DFT results

Crystal, Symmetry, Case, Method, Remark, Result
Mg2Cd2Zn4AsTe7, P1, dopants on nearby sites, hybrid DFT (HSE06), -, calculated widest gap near the Fermi level 1.916 eV; calculated gap between filled and empty levels 0.000 eV
BaCuN(110), C2/c, "N termination above Ba and, on the other side, BaCuN termination above Cu", DFT (r2SCAN), -, mean surface energy 0.93 J/m²; mean tensile surface stress averaged over directions 0.3 N/m
SrPd2SnAs, P4/nmm, -, DFT (r2SCAN), -, absorption of a small sphere in water (400 to 700 nm) 32 μm²/μm³; absorption of a small sphere in water (700 to 1350 nm) 4.9 μm²/μm³
krutaite (copper diselenide), -, -, DFT (r2SCAN), -, superconducting gap 0.31 meV; gap spread 28 %; London penetration depth 66 nm; coherence length 180 nm; Sommerfeld coefficient with phonon enhancement 6.6 mJ/(K² mol of formula units); states of both spins at Fermi level 0.58 per eV per atom
selenium disulfide (SeS2), P1, -, r²SCAN+rVV10, -, elastic constant (C11) 25.0 GPa; elastic constant (C12) 3.5 GPa; elastic constant (C13) 3.1 GPa; elastic constant (C22) 23.0 GPa; elastic constant (C23) 4.6 GPa; elastic constant (C33) 27.3 GPa
La2Cu3Ge5, Ibam, -, DFT (r2SCAN), -, unscreened plasma energy of free electrons 4.40 eV; least unscreened plasma energy over polarisations 3.13 eV; lowest plasmon 14.76 eV; plasmonic quality −ε1/ε2 at 633 nm 0.11; sunlight absorbed by an opaque piece 38 %; daylight through a 10 nm film 19 %
C5H3ClN2O2, P21/c, -, r²SCAN+rVV10 shifted to the HSE06 gap, -, refractive index at 589 nm (at 28° from c) 1.61; refractive index at 589 nm (along b) 1.99; refractive index at 589 nm (at 56° from a) 2.06
Ca(OH)2, P-3m1, -, "a hybrid's calculation of manganese's light (HSE06 ΔSCF on r²SCAN+U's structure, scaled to measurement)", -, energy of Mn²⁺'s emission 1.627 eV
La2ZnO2, I4/mmm, -, DFT (r2SCAN), -, colour CIELAB (L*) 56; colour CIELAB (a*) -13; colour CIELAB (b*) 7; colour CIELAB (C*) 15
amorphous B24Fe61Zr15, -, -, DFT (r2SCAN), a learned potential made the glass, harmonic heat capacity (500 K) 0.465 J/(g K); harmonic heat capacity (600 K) 0.474 J/(g K)
Pt4Rh2NiAl7, C2/m, -, hybrid DFT (HSE06), -, energy of formation -1.12 eV per atom
orthorhombic gadolinium scandate, -, uniaxial strain ε = +3% along [100], rigid-ion Morse (force field), -, lowest optical phonon at the zone centre (negative if imaginary) 63.18 cm⁻¹
Sr3LaMnCrO8, Amm2, -, r²SCAN+U, -, elastic constant (C44) 77.9 GPa; elastic constant (C55) 77.9 GPa; elastic constant (C66) 103 GPa
K3Cr2Cl7, I4/mmm, -, r²SCAN+U+rVV10, -, field gradient Vzz (Cr) -0.51 ×10²¹ V/m²; field gradient's asymmetry (Cr) 0.00; quadrupole coupling size (Cr) 1.85 MHz; highest NQR line (Cr) 0.924 MHz
PtAg3, Pm-3m, "biaxial ε∥ = +1%, (111) plane", DFT (r2SCAN), -, "density of states within about 0.2 eV of the Fermi level 0.282 states/eV per atom; mean Fermi velocity 9.926 10⁵ m/s; energy relative to the unstrained cell 2.149 meV/atom; mean in-plane stress, positive in tension 2.022 GPa"
BiGa2S4, P4/nnc, substitutional F on the S site, hybrid DFT (HSE06), -, transition level above valence band (+1/-1) 2.20 eV; transition level below conduction band (+1/-1) 1.10 eV
Pt4CuZn8, Pmm2, -, DFT (r2SCAN), -, mean Bader basin volume (Pt) 19.6 Å³; mean Bader basin volume (Cu) 12.1 Å³; mean Bader basin volume (Zn) 12.1 Å³
MgZrTi3S8, R-3m, -, DFT (r2SCAN), -, field gradient Vzz (Mg) -0.12 ×10²¹ V/m²; field gradient's asymmetry (Mg) 0.09; quadrupole coupling size (Mg) 0.565 MHz; highest NQR line (Mg) 0.169 MHz; field gradient Vzz (Zr) -2.27 ×10²¹ V/m²; field gradient's asymmetry (Zr) 0.01
SrNi2In5, Immm, -, DFT (r2SCAN), -, bulk modulus 66 GPa
Ba3B2Se6, R-3c, -, hybrid DFT (HSE06), -, calculated least direct gap 3.43 eV
AlGa3N4 (010) [Cm] [wurtzite (11-20)] grown on gallium nitride (11-20) [P6_3mc], -, -, r²SCAN+rVV10, -, work of separation 4.43 J/m²; shortest distance across 1.89 Å; interface dipole -0.218 eV
Cs3RbMg2Br8, P-3m1, -, r²SCAN+rVV10, -, energy above hull 80 meV/atom; cohesive energy 3.19 eV/atom; density 3.46 g/cm³
Ga3AlSb4, P-43m, "vacant Sb site, in the growth limit that most favours this defect", r²SCAN+rVV10 with HSE06 band edges, further charges may be stable, formation energy with Fermi level at valence band top (charge +3) 3.42 eV; formation energy with Fermi level at valence band top (charge +2) 3.27 eV; formation energy with Fermi level at valence band top (charge +1) 2.86 eV; formation energy with Fermi level at valence band top (charge 0) 3.21 eV; formation energy with Fermi level at valence band top (charge -1) 3.39 eV; formation energy with Fermi level at valence band top (charge -2) 4.08 eV
PtGeTe, Pmn2_1, -, DFT (LDA), -, calculated band gap 0.00 eV